{"compound": "TaOBr3", "space_group": "C2/m", "method": "r2SCAN+rVV10", "remark": "without LO-TO splitting", "highest zone-center phonon frequency [cm-1]": 448}
{"compound": "CaO2", "space_group": "Immm", "system": "-0.75% biaxial strain in the (100) plane", "method": "DFT-r2SCAN", "remark": "without LO-TO splitting", "highest zone-center phonon frequency [cm-1]": 901}
{"compound": "SiS2", "space_group": "P6322", "method": "DFT-r2SCAN", "remark": "without LO-TO splitting", "highest zone-center phonon frequency [cm-1]": 628, "measured": "SiS2 (bulk chain structure of edge-sharing tetrahedra, Ibam): highest zone-centre phonon = 630 cm⁻¹ (Raman)"}
{"compound": "AuAs", "space_group": "Cmcm", "method": "PET-OMAD-S (machine-learned potential)", "remark": "without LO-TO splitting", "highest zone-center phonon frequency [cm-1]": 187}
{"compound": "CdHgS2", "space_group": "I-42d", "system": "+1.5% biaxial strain in the (100) plane, other dimensions held", "method": "SevenNet-0+D3(BJ) (machine-learned potential)", "remark": "without LO-TO splitting", "highest zone-center phonon frequency [cm-1]": 266}
{"compound": "orthorhombic SnTiO3", "space_group": "Amm2", "method": "DFT-PBEsol", "remark": "without LO-TO splitting", "highest zone-center phonon frequency [cm-1]": 621, "measured": "SnTiO3 (R-3): highest zone-centre phonon = 706 cm⁻¹ (powder, 300 K, Raman)"}
{"compound": "BP", "space_group": "R-3m", "method": "DFT-r2SCAN", "remark": "without LO-TO splitting", "highest zone-center phonon frequency [cm-1]": 842, "measured": "BP (zinc blende, F-43m): highest zone-centre phonon = 794 cm⁻¹ (300 K, Raman scattering)"}
{"compound": "rhombohedral MgCd3Te4", "space_group": "R3m", "method": "r2SCAN+D3(BJ)", "remark": "without LO-TO splitting", "highest zone-center phonon frequency [cm-1]": 267}
{"compound": "orthorhombic Cd5Se3Te2", "space_group": "Imm2", "system": "+1.6% biaxial strain in the (010) plane", "method": "bond-order (force field)", "remark": "without LO-TO splitting", "highest zone-center phonon frequency [cm-1]": 218}
{"compound": "tetragonal In4PAs2Sb", "space_group": "I-4", "method": "DFT-r2SCAN", "remark": "without LO-TO splitting", "highest zone-center phonon frequency [cm-1]": 295}
{"compound": "orthorhombic V5Ge", "space_group": "Cmmm", "method": "PET-OMat-S (machine-learned potential)", "remark": "without LO-TO splitting", "highest zone-center phonon frequency [cm-1]": 311}
{"compound": "FeSi-type OsSi", "space_group": "P213", "method": "DFT-r2SCAN", "remark": "without LO-TO splitting", "highest zone-center phonon frequency [cm-1]": 478}